{"compound": "S11Ta2Tl4", "space_group": "P-1", "method": "rev-vdW-DF2", "a [Å]": 7.783, "lattice constant b [Å]": 8.864, "lattice parameter c [Å]": 13.321, "unit cell angle ∠(b, c) [°]": 72.86, "interaxial angle β [°]": 88.64, "interaxial angle gamma [°]": 85.97}
{"compound": "bixbyite O3Sc2", "system": "Mn dopant on a Sc site, 24d site (0.29, 0, 0.25)", "method": "r²SCAN with HSE06 band edges", "free-to-bound emission linewidth at 300 K (hole capture in charge state -1) [eV]": 0.70}
{"compound": "rock-salt NV", "system": "dilute Zn dopant", "method": "r²SCAN", "remark": "it replaces V; with a chemical potential of -1.42 eV for the replaced atom", "solution energy E_sol (elemental solute reference) [eV]": 1.36}
{"compound": "YFe4Ge2", "space_group": "Pnnm", "method": "r²SCAN", "largest atomic magnetic moment [μ_B]": 2.71, "Js [T]": 1.08, "abs((N_↑ − N_↓)/(N_↑ + N_↓)) at EF [%]": 13, "energy of the lowest non-ferromagnetic order relative to the ferromagnetic state [meV per magnetic atom]": 17, "measured": "ordered moment 0.63 μB (polycrystal, for Fe, 1.5 K, neutron powder diffraction)"}
{"compound": "titanium disilicide (111) (Fddd) on top of orthorhombic molybdenum diphosphide (111)", "method": "r²SCAN+rVV10", "W_sep [J/m²]": 2.49, "smallest cross-interface atomic separation [Å]": 2.26, "work function difference (TiSi2 minus MoP2) [eV]": -0.27}
{"compound": "SrPtGe2Si", "space_group": "I4mm", "method": "r²SCAN", "Im ε_inter at ħω = 3 eV": 19, "Im ε_inter at ħω = 5 eV": 8.1}
{"compound": "B2HfMn2", "space_group": "I4/mmm", "method": "r²SCAN", "L* value": 79, "CIE 1976 a* coordinate": 0.00, "color parameter b*": -1, "C* (CIELAB color)": 1}
{"compound": "BiIn4", "space_group": "P-3m1", "method": "PET-OMat-S (machine-learned potential)", "lowest ω_opt(Γ) (< 0 if imaginary) [cm^-1]": 19.51}